Simulation summary

Hf2CN4 in P-3m1, (11-20) surface, 3.5 Å film; PBEsol; surface energy 1.25 J/m2
Ba3BiRh2O9 in P-3m1; r²SCAN; magnetic moment 0.20 μB/atom
C₄H₆HgN₈S₂ in P2₁/c, no. 14; r2SCAN+rVV10; electron density of states mass 6.3 m_e; effective density of conduction states at 300 K 4e+20 per cm³; distance to the next conduction band 0.00 eV; hole mass 2.4 m_e; hole density of states mass 4.4 m_e; effective density of valence states at 300 K 2.3e+20 per cm³
BaNbVO₆ in P3, no. 143, positive charge carriers (holes); r2SCAN + spin-orbit coupling; highest power factor over relaxation time (300 K) 13 ×10¹⁰ W/(m K² s); highest power factor over relaxation time (600 K) 25 ×10¹⁰ W/(m K² s); highest power factor over relaxation time (900 K) 28 ×10¹⁰ W/(m K² s)
Nb on top of 6H-SiC(000-1); r2SCAN with HSE06 band edges (remark: this method failed its lab check); electron barrier 0.24 eV; hole barrier 2.67 eV
W3B in Cmcm, (010) surface, ending in B over 2 W; r²SCAN; tensile surface stress averaged over directions 3.7 N/m
Ag2Al2Te3S in C2, S on Al's site, in the growth that favours it most; r2SCAN+rVV10 with HSE06 band edges (remark: further charges may be stable); formation energy with Fermi level at valence band top (charge +1) 2.99 eV; formation energy with Fermi level at valence band top (charge -1) 3.18 eV; formation energy with Fermi level at valence band top (charge -2) 4.67 eV; formation energy with Fermi level at valence band top (charge -3) 6.42 eV
CoP3 in Im-3; vdW-DF3-opt2; lattice constant a 7.701 Å [experiment: a = 7.707 Å]
PbSnH2Cl8 in C2/m; r2SCAN+rVV10; field gradient Vzz (Pb) -19.4 ×10²¹ V/m²; field gradient's asymmetry (Pb) 0.88; field gradient Vzz (Sn) -8.21 ×10²¹ V/m²; field gradient's asymmetry (Sn) 0.04; field gradient Vzz (H) 1.63 ×10²¹ V/m²; field gradient's asymmetry (H) 0.06
Ti₂IrSi₂ in P4/mbm, no. 127; PBEsol; lowest optical phonon at the zone centre (negative if imaginary) 82.61 cm⁻¹
RbNiSbF6 in P3; r2SCAN+U shifted to the HSE06 gap; refractive index at long wavelengths 1.56; electronic permittivity 2.43; refractive index at 589 nm 1.58; birefringence at long wavelengths 0.060; birefringence at 589 nm 0.066; Abbe number 41
GaBP₂ in P-4m2, no. 115, -0.5% uniaxial strain along [001]; PET-OMAD-S (machine-learned potential); volume 15.4 Å³/atom
Ca₃Ir(CN)₃ in P6₃/m, no. 176; r²SCAN (remark: without LO-TO splitting); highest zone-center phonon 1814 cm-1
Mg6Si2N in Fm-3m, (111) surface, 14.6 Å film; r2SCAN+rVV10 (remark: doubtful: it includes the strain energy of another functional's geometry); surface energy 0.90 J/m2
YRuO4 in P21/c; HSE06; calculated band gap 1.93 eV
Ti₄Mo₂C₃P₃ in C2/c, no. 15; r²SCAN (remark: metallic, and in good metals electrons carry most of the heat); bulk over shear modulus 1.47; longitudinal sound speed 8.51 km/s; transverse sound speed 5.09 km/s; mean sound speed 5.63 km/s; Debye temperature 722 K; minimum lattice thermal conductivity 1.9 W/(m K)
K₄BaH₆ in Cmcm, no. 63; r²SCAN; field gradient Vzz (Ba) -8.28 ×10²¹ V/m²; field gradient's asymmetry (Ba) 0.21; quadrupole coupling size (Ba) 47.2 MHz; highest NQR line (Ba) 23.8 MHz
Ge₄SiC₃ in P3m1, no. 156; HSE06; density of states within about 0.2 eV of the Fermi level 0.144 states/eV per atom
Ba₄Ag₂Au₅ in P2/m, no. 10; r²SCAN; calculated band gap 0.00 eV
GaSbOS₂ in P4/nmm, no. 129; rVV10; volume 19.6 Å³/atom
Y₆C₂NSe₃ in C2/m, no. 12; r²SCAN; mean Bader charge (Y) 1.84 e; mean Bader charge (C) -2.33 e; mean Bader charge (N) -2.02 e; mean Bader charge (Se) -1.44 e
HfNb₄N₅(100) surface in I4/m, no. 87, 7.0 Å film; r2SCAN+SOC; work function 3.11 eV
BaNb7O9 in P4/mmm, at 600 K; r²SCAN (remark: metallic, and in good metals electrons carry most of the heat; by r2SCAN, their part is 20 W/(m K) at 300 K; the lattice part leaves out scattering by electrons, so may be too high); lattice thermal conductivity (a) 7.8 W/(m K); lattice thermal conductivity (b) 7.8 W/(m K); lattice thermal conductivity (c) 2.9 W/(m K)
barium zinc oxysulfide (BaZnOS) in Cmcm, no. 63; PBE+D3; volume 19.2 Å³/atom [experiment: volume = 19.47 Å³/atom (240 K, diffraction)]
K₂CaPu₃O₁₂ in C2/m, no. 12; r²SCAN; net spin moment (with spin-orbit coupling) 3.77 μB per formula unit
CsErZnSe₃ in Cmcm, no. 63, at 600 K; r2SCAN+rVV10; median free path (heat carriers) 7.0 nm; median speed (heat carriers) 1.5 km/s; median lifetime (heat carriers) 4.9 ps
nickel chromate (NiCrO₄) in Cmcm, no. 63; r2SCAN+U; hole mass (along a) 2.1 m_e; hole mass (along b) 2.5 m_e; hole mass (along c) 2.8 m_e
Be_Ga at the Pd(001)/GaN(0001) interface, 1.42×10¹⁴ per cm²; HSE06 (remark: the reference site may not be converged; a lone dopant may differ; an idealized interface; the same calculation in r2SCAN failed its lab check on Si and Ge); segregation energy (from the interior of GaN) -1.06 eV
IrIn₂BiO₈(010) surface in Cmmm, no. 65, 10.4 Å film; MACE-MPA-0 (machine-learned potential) (remark: not the ground state); surface energy 0.36 J/m2
V₂CoB₃ in Cmcm, no. 63; r²SCAN; calculated band gap 0.00 eV
NbCoIrZn(110) surface in F-43m, no. 216, terminated by NbCoIrZn over NbCoIrZn; r²SCAN; outer atoms move out from slab middle (Nb) -0.04 Å; outer atoms move out from slab middle (Co) -0.11 Å; outer atoms move out from slab middle (Ir) -0.10 Å; outer atoms move out from slab middle (Zn) 0.16 Å
TiPtPb in F-43m, no. 216; r²SCAN; lattice constant a 6.298 Å; density 11.97 g/cm³; mean distance to the nearest neighbour 2.727 Å